Calculated properties

AcCoF$_6$ (C2/m, No. 12); DFT-HSE06; calculated E$_g$ 4.22 eV
rock-salt cesium hydride; vdW-DF2; volume per atom 33.6 Å³ per atom; vs experiment: volume = 32.40 Å³/atom (diffraction)
Sr2FeO3S (P4/nmm); DFT-r2SCAN; interband ε$_2$ averaged over 800–2500 nm 4.1
ammonium tetrafluoroaluminate (P4$_2$/mbc, No. 135); r2SCAN+rVV10 shifted to the HSE06 gap; direct absorption onset at α = 1 μm⁻¹ 9.89 eV; calculated onset energy in excess of the band gap E$_g$ 0.44 eV; direct absorption onset at α = 10 μm⁻¹ 10.43 eV; α$_{direct}$ at λ = 589 nm 0.00 per μm; ideal solar cell efficiency η (thickness L = 0.5 μm, direct absorption) 0.0 %
Sm$_2$EuBeO$_5$ (P2$_1$/c, No. 14); DFT-r2SCAN; modulus of the beryllium nuclear quadrupole coupling e²Qq/h 0.258 MHz; max. NQR freq. (Be) 0.144 MHz
La$_2$Zn$_5$Pb (Cmcm, No. 63); DFT-r2SCAN; bare intraband plasma frequency ħω_p 2.75 eV; minimum unscreened ħω_p over polarizations 1.86 eV; lowest plasmon frequency 12.13 eV; percentage of solar radiation absorbed by an opaque slab 42 %; luminous transmittance T$_{lum}$ for a 10 nm thin film 20 %; energy width ΔE of the hyperbolic window 0.00 eV
hexagonal WC (P-6m2), +1.2% uniaxial strain along [1-100]; PET-MAD-S 1.6 (machine-learned potential); total energy per atom referenced to zero strain 2.377 meV atom⁻¹; axial stress under uniaxial loading (tensile positive) 6.093 GPa
Cs$_3$Ce$_2$AgSe$_6$ (C2/m, No. 12); r2SCAN+rVV10; volume per atom 32.4 Å³ per atom